Computed values

Crystal; Symmetry; Case; Method; Result; measured
gallium(III) antimonide-I; -; (001) biaxial strain, ε∥ = +2%, ε⊥ = 0; DFT (PBE); lowest ω_opt(Γ) (< 0 if imaginary) 207.0 cm^-1; -
BaCu2S2; I4/mmm; -; DFT (PBEsol); lowest ω_opt(Γ) (< 0 if imaginary) 77.70 cm^-1; -
hexagonal tungsten monocarbide; -; (10-10) biaxial strain, ε = +1.5%; DFT (PBEsol); "lowest ω_opt(Γ) (< 0 if imaginary) 550.1 cm^-1; λep 0.162; electron mean free path (EMFP) at room temperature 25.82 nm"; -
ordered AlAs0.5Sb0.5; P-4m2; -; r2SCAN meta-GGA; lowest ω_opt(Γ) (< 0 if imaginary) 85.28 cm^-1; -
Ta2WN3; P-6; -; r2SCAN meta-GGA; lowest ω_opt(Γ) (< 0 if imaginary) 138.3 cm^-1; -
TiSiC2; R3m; -; PET-OMat-S (machine-learned potential); lowest ω_opt(Γ) (< 0 if imaginary) 152.1 cm^-1; -
GaAl2N3; I4/mmm; +3% uniaxial strain along [100]; DFT (PBEsol); "lowest ω_opt(Γ) (< 0 if imaginary) 190.7 cm^-1; average κL at room temperature 20.31 W/(m K); in-plane (⊥ c) lattice thermal conductivity at room temperature 22.83 W/(m K); direction-averaged lattice contribution to the thermal conductivity at room temperature with every element isotopically pure 20.40 W/(m K)"; -
SrSnGe; P-6m2; -; DFT (PBE); lowest ω_opt(Γ) (< 0 if imaginary) 39.64 cm^-1; -
InBNAs; R3m; using the InBNP cell parameters; DFT (PBEsol); lowest ω_opt(Γ) (< 0 if imaginary) 100.2 cm^-1; -
β-Sn; I41/amd; -0.8% biaxial strain in the (001) plane; GFN1-xTB (tight binding); lowest ω_opt(Γ) (< 0 if imaginary) -54.36 cm^-1; -
C15 ZrW2; -; -; r2SCAN meta-GGA; "lowest ω_opt(Γ) (< 0 if imaginary) 141.4 cm^-1; λep 0.207; electron mean free path (EMFP) at room temperature 15.85 nm"; -
BaAg2As2; I4/mmm; on the lattice of BaPd2As2; DFT (PBEsol); lowest ω_opt(Γ) (< 0 if imaginary) -66.74 cm^-1; -
Ruddlesden-Popper Sr2TiO4; I4/mmm; -; DFT (PBEsol); "lowest ω_opt(Γ) (< 0 if imaginary) 113.7 cm^-1; average κL at room temperature 5.397 W/(m K); in-plane (⊥ c) lattice thermal conductivity at room temperature 5.739 W/(m K); c-axis κ_lat at room temperature 4.714 W/(m K); direction-averaged lattice contribution to the thermal conductivity at room temperature with every element isotopically pure 5.415 W/(m K)"; Sr2TiO4 (I4/mmm): thermal conductivity = 2.9 W/(m K) (film, 200 nm, along c, 295 K, time-domain thermoreflectance)
NiRu; P4/mmm; -; r2SCAN meta-GGA; "lowest ω_opt(Γ) (< 0 if imaginary) 184.3 cm^-1; phonon resistivity ρph perpendicular to c at room temperature 10.14 μΩ cm; phonon resistivity ρph parallel to c at room temperature 11.19 μΩ cm; λep 0.526; electron mean free path (EMFP) at room temperature 4.678 nm"; -
CoAgAl3; P3m1; -; MACE-MPA-0 (machine-learned potential); lowest ω_opt(Γ) (< 0 if imaginary) 135.4 cm^-1; -
InAu2Sb; P-6m2; -; PET-MAD-S 1.6 (machine-learned potential); lowest ω_opt(Γ) (< 0 if imaginary) 57.85 cm^-1; -
RuCuAl2; P4/mmm; -; r2SCAN meta-GGA; "lowest ω_opt(Γ) (< 0 if imaginary) 147.8 cm^-1; phonon resistivity ρph perpendicular to c at room temperature 7.910 μΩ cm; phonon resistivity ρph parallel to c at room temperature 10.81 μΩ cm; λep 0.291; electron mean free path (EMFP) at room temperature 17.02 nm"; -
beta-tin(IV) nitride; P6_3/m; -; PET-OMat-S+D3(BJ) (machine-learned potential); lowest ω_opt(Γ) (< 0 if imaginary) -205.2 cm^-1; -
antifluorite lithium sulphide; Fm-3m; [110]–[001] shear strain: +1.5%; DFT (PBEsol); lowest ω_opt(Γ) (< 0 if imaginary) 327.0 cm^-1; -
beta-cristobalite silicon dioxide; I-42d; at 8 gigapascals; DFT (PBEsol); "lowest ω_opt(Γ) (< 0 if imaginary) 215.4 cm^-1; average κL at room temperature 27.67 W/(m K); in-plane (⊥ c) lattice thermal conductivity at room temperature 26.61 W/(m K); c-axis κ_lat at room temperature 29.78 W/(m K); direction-averaged lattice contribution to the thermal conductivity at room temperature with every element isotopically pure 27.79 W/(m K)"; "SiO2 (P3121) at ambient pressure: thermal conductivity = 10.4 W/(m K) (single crystal, along c, 300 K, TPRC recommended value from compiled measurements); SiO2 (amorphous, fused silica (transparent)) at ambient pressure: thermal conductivity = 1.38 W/(m K); SiO2 (α-quartz, P3121) at ambient pressure: thermal conductivity = 7.5 W/(m K) (in the basal plane, 250 K)"
cubic barium difluoride; Fm-3m; at 2.5 gigapascals; DFT (PBEsol); "lowest ω_opt(Γ) (< 0 if imaginary) 203.0 cm^-1; average κL at room temperature 11.49 W/(m K); direction-averaged lattice contribution to the thermal conductivity at room temperature with every element isotopically pure 11.53 W/(m K)"; BaF2 (Fm-3m) at ambient pressure: thermal conductivity = 12 W/(m K)
Ni2AgSi; Fm-3m; -; PET-OMat-S (machine-learned potential); lowest ω_opt(Γ) (< 0 if imaginary) 163.9 cm^-1; -
Zn2GeSiN4; Pc; -; SevenNet-0 (machine-learned potential); lowest ω_opt(Γ) (< 0 if imaginary) 129.3 cm^-1; -
LiNa2H6; P-62m; -; PET-OMat-S (machine-learned potential); lowest ω_opt(Γ) (< 0 if imaginary) -2745 cm^-1; -